LiNb3O8 (Cm) was studied in HSE06 hybrid DFT, where its calculated band gap equals 3.85 eV. Experimentally, LiNb3O8 (P21/c) has a band gap of 3.71 eV (powder, diffuse reflectance).
Ir2Cu2Ni (R-3m) was studied in HSE06 hybrid DFT, where its calculated band gap equals 0.00 eV.
Within r2SCAN+rVV10, Ni2SnTe3 (P-3m1) is found to have a calculated band gap of 0.00 eV.
Within HSE06 hybrid DFT, K2TlPaSe4 (P2/m) is found to have a calculated band gap of 1.58 eV.